Simulation summary

According to r²SCAN, CsNaCaH4 (I4mm) (remark: doubtful: it relaxed to a cell whose proportions differ from the given one's by over 8%) has a calculated smallest direct gap of 3.111 eV. At the GGA-PBEsol level, ScZrF6 (Fm-3m) shows a lowest optical phonon at the zone centre (negative if imaginary) of 61.09 cm⁻¹. At the r2SCAN+rVV10 level, TlPrP2Se6 (P2_1/c) shows a hole mass (at 7° from the normal to the bc plane) of 1.0 m_e, a hole mass (along b) of 2.2 m_e and a hole mass (at 7° from c) of 2.7 m_e. According to r²SCAN, HeSiO2 (R-3c) has an electron effective mass of 0.84 electron masses. At the r²SCAN level, La2TiRh4Ge3 (P-4m2) shows an elastic constant (C11) of 196 GPa, an elastic constant (C12) of 110 GPa, an elastic constant (C13) of 112 GPa, an elastic constant (C33) of 186 GPa, an elastic constant (C44) of 40.9 GPa and an elastic constant (C66) of 58.3 GPa. According to r²SCAN, NbVGaC (P-3m1) has a states at the Fermi level per eV per atom of its element (Nb 4d) of 0.68, a states at the Fermi level per eV per atom of its element (V 3d) of 1.31, a states at the Fermi level per eV per atom of its element (Ga 4s) of 0.005, a states at the Fermi level per eV per atom of its element (Ga 4p) of 0.16 and a states at the Fermi level per eV per atom of its element (C 2p) of 0.066. According to GGA-PBEsol, PbSn (R-3m) (uniaxial [1-100] strain of -3%, laterally clamped) has a lowest optical phonon at the zone centre (negative if imaginary) of 17.78 cm⁻¹. At the r2SCAN+rVV10 level, amorphous Sb17Ge9Se64Te10 (remark: a learned potential made the glass) shows a harmonic heat capacity (100 K) of 0.204 J/(g K), a harmonic heat capacity (150 K) of 0.237 J/(g K), a harmonic heat capacity (200 K) of 0.252 J/(g K), a harmonic heat capacity (250 K) of 0.260 J/(g K), a harmonic heat capacity (300 K) of 0.264 J/(g K) and a harmonic heat capacity (400 K) of 0.269 J/(g K). According to rVV10, VNi2S6 (C2/m) has a formation energy of -0.52 eV per atom. According to r²SCAN, La2CuAl (Imm2) has a mean Bader charge (La) of 0.94 e, a mean Bader charge (Cu) of -1.51 e and a mean Bader charge (Al) of -0.37 e. According to DFT-LDA, the (001) facet of Ta2WC3 (I4/mmm) (19.8 Å slab) has a calculated band gap of 0.00 eV. At the r²SCAN level, Mo2Mn3Co (R-3m) shows a log moment slope with log volume of 2.30 and a hydrostatic bulk modulus of 166 GPa. At the r2SCAN with HSE06 band edges level, interstitial O in LaVO4 (P21/c) (in the growth that favours it most) shows a formation energy with Fermi level at valence band top (charge +1) of 1.34 eV, a formation energy with Fermi level at valence band top (charge 0) of 2.26 eV, a formation energy with Fermi level at valence band top (charge -1) of 5.32 eV and a formation energy with Fermi level at valence band top (charge -2) of 8.24 eV. According to r²SCAN, BaMgPdAu (R3m) has a states at Fermi level with spin-orbit coupling of 0.30 per eV per atom. According to HSE, YMn3Al4O12 (Im-3) has an electronic permittivity of 4.31, a refractive index of 2.08, a birefringence of 0.000, a reflectance below the gap of 0.122 and an electronic polarisability of 23.1 Å³ per formula unit. According to r²SCAN, YCuSi (P4/nmm) has a nearest neighbours (Cu–Si) of 2.50 Å and a nearest neighbours (Y–Cu) of 2.92 Å. At the GAM level, Ge2S3 (R-3) (under uniaxial strain of -2% in the [0001] direction) shows a calculated band gap of 0.41 eV. At the rev-vdW-DF2 level, TiSnPtS6 (P3m1) (+0.8% biaxial strain in the (0001) plane) shows a volume of 20.6 Å³ per atom. At the r2SCAN+U level, Mg2MnSnO6 (R3) shows an electron effective mass of 2.10 electron masses. According to HSE, Zr2CrMnCo2 (Cmcm) (-1.5% biaxial strain in the (100) plane) (remark: doubtful: it relaxed to a cell whose proportions differ from the given one's by over 8%) has a volume of 16.3 Å³ per atom. According to r²SCAN, Mg15Cr (P-6m2) has a largest spin moment within a sphere of 4.11 μB. At the HSE level, InTe2O5F (C2221) shows a calculated least direct gap of 4.81 eV, a calculated band gap with spin-orbit coupling of 4.57 eV and a calculated least direct gap with spin-orbit coupling of 4.72 eV. At the r2SCAN+rVV10 level, C14H9Cl2NO (P2_1) shows a hole mass (at 12° from a) of 43 m_e. According to r²SCAN, CsH2PO2 (Pnma) has a volume of 18.5 Å³ per atom. Measurements on CsH2PO2 (Pnma) find a volume of 18.31 Å³/atom (298 K, diffraction). According to r²SCAN, Sc2Mg2Zn15 (R-3m) has a reflectance (450 nm) of 66 %, a reflectance (550 nm) of 64 %, a reflectance (633 nm) of 59 % and a reflectance (650 nm) of 59 %. According to r²SCAN, Ba3CoC4 (C2/m) has a shear modulus of 17.6 GPa, a Young's modulus of 46.5 GPa, a Poisson ratio of 0.32, a density of 5.09 g/cm³, a hydrostatic bulk modulus of 39.3 GPa and a universal anisotropy index of 5.5. According to r2SCAN+U, the (010) facet of Ca2Fe3O8 (P-1) (terminated by O over O and Fe) has a surface energy of 0.83 J/m². At the HSE level, KAs8O12(AsF6) (Pmmm) shows an electronic permittivity of 2.42, a lowest optical vibration at Γ of -31 cm⁻¹ and a highest vibration at Γ, with the longitudinal shift of 847 cm⁻¹. At the r2SCAN+rVV10 level, a-As30Se45Te25 (remark: a learned potential made the glass) shows a harmonic heat capacity (500 K) of 0.273 J/(g K) and a harmonic heat capacity (600 K) of 0.274 J/(g K). According to r²SCAN, NiCrTiS4 (Imma) has a calculated band gap of 0.00 eV. At the r2SCAN with HSE06 band edges level, O vacancy in Pr4Ga2O9 (P21/c) (site 4e at 0.42 0.0 0.11) (remark: further charges may be stable) shows a zero phonon line (hole capture at charge +1) of 3.46 eV, a relaxation energy (hole capture at charge +1) of 0.95 eV, a mean phonon energy (hole capture at charge +1) of 43 meV, a lower bound on the Huang Rhys factor (hole capture at charge +1) of 21.9, a classical barrier to nonradiative capture (hole capture at charge +1) of 1.68 eV and an emission peak if radiative (hole capture at charge +1) of 2.52 eV. According to r²SCAN, In5Ga2Sn2 (C2/m) has a width of hyperbolic range of 0.00 eV and a mean interband ε2 from 800 to 2500 nm of 93.